Computed values

formula	symmetry	system	theory	remark	result	experimental value
RbVO2(SO4)	P212121, No. 19	-	HSE	-	computed least direct gap 3.15 eV; computed band gap with spin-orbit coupling 3.15 eV	-
Cu2NiO4 (copper nickel oxide)	I41/a, No. 88	-	HSE	-	computed least direct gap 2.03 eV	-
SrCdO2 (strontium cadmium oxide)	R-3m, No. 166	-	HSE	-	computed least direct gap 3.63 eV; computed band gap with spin-orbit coupling 3.16 eV	-
NdSmO2Cl2	P4mm, No. 99	-	HSE	4f levels left out	computed least direct gap 6.12 eV	-
Hg2SnCl2 (mercury tin chloride)	R-3m, No. 166	-	HSE	-	computed least direct gap 1.50 eV; computed band gap with spin-orbit coupling 1.47 eV; computed least direct gap with spin-orbit coupling 1.47 eV	-
RbGd2Ag3Te5 (rubidium gadolinium silver telluride)	Cmcm, No. 63	-	HSE	-	computed least direct gap 1.54 eV; computed band gap with spin-orbit coupling 1.37 eV	-
C13H18BrNO	P21, No. 4	-	HSE	-	computed least direct gap 5.10 eV; computed band gap with spin-orbit coupling 5.06 eV	-
VOCl3	Pnma, No. 62	-	HSE	-	computed least direct gap 3.88 eV; computed band gap with spin-orbit coupling 3.87 eV	-
Cs2AgCrCl6 (cesium silver chromium chloride)	P-3m1, No. 164	-	HSE	-	computed least direct gap 3.10 eV	-
AgBr	P4/nmm	-	HSE	-	computed least direct gap 2.67 eV	AgBr (phase not stated): smallest direct gap = 4.44 eV (4.2 K, exciton peak plus binding energy, optical absorption)
CdIn4As4S	R3m, No. 160	-	HSE	-	computed least direct gap 0.47 eV; computed band gap with spin-orbit coupling 0.35 eV; computed least direct gap with spin-orbit coupling 0.35 eV	-
barium orthotitanate	P21/c, No. 14	-	vdW-DF3-opt2	-	computed least direct gap 4.36 eV	-
ordered Ga1.5Al0.5O3	R-3, No. 148	-	HSE	-	computed least direct gap 5.42 eV	Ga1.5Al0.5O3 (alloy, monoclinic beta, C2/m): band gap = 5.15 eV (film, XPS energy loss onset)
PbCu2O2 (lead copper oxide)	C2/c, No. 15	at the r2SCAN geometry	HSE	-	computed least direct gap 1.72 eV	band gap = 1.7 eV (powder, optical measurement)
Mg2O(SO4)	C2/m, No. 12	-	HSE	-	computed least direct gap 6.51 eV; computed band gap with spin-orbit coupling 6.51 eV	-
Sr6Au2N3Cl	P-3m1, No. 164	-	HSE	-	computed least direct gap 1.29 eV; computed band gap with spin-orbit coupling 1.18 eV; computed least direct gap with spin-orbit coupling 1.18 eV	-
TlC3H2S	P-1, No. 2	-	HSE	-	computed least direct gap 2.41 eV; computed band gap with spin-orbit coupling 2.11 eV; computed least direct gap with spin-orbit coupling 2.13 eV	-
LiI·2H2O	P-1	-	HSE	-	computed least direct gap 4.99 eV; computed band gap with spin-orbit coupling 4.73 eV; computed least direct gap with spin-orbit coupling 4.73 eV	-
YCrSeO6	P-31c, No. 163	-	r2SCAN+U	-	computed least direct gap 2.55 eV	-
RhTe6Cl3	R-3c, No. 167	-	HSE	-	computed least direct gap 1.82 eV; computed band gap with spin-orbit coupling 1.31 eV; computed least direct gap with spin-orbit coupling 1.36 eV	-
scandium fluoride	P6322, No. 182	-	HSE	-	computed least direct gap 9.14 eV	-
wolframite-type gallium niobate	-	-	HSE	-	computed least direct gap 4.80 eV	-
CuIn2AsS2	I-4m2, No. 119	-	HSE	-	computed least direct gap 0.64 eV; computed band gap with spin-orbit coupling 0.63 eV; computed least direct gap with spin-orbit coupling 0.63 eV	-
CoNbO4 (cobalt niobium oxide)	C2/m, No. 12	-	HSE	-	computed least direct gap 3.36 eV; computed band gap with spin-orbit coupling 3.37 eV	-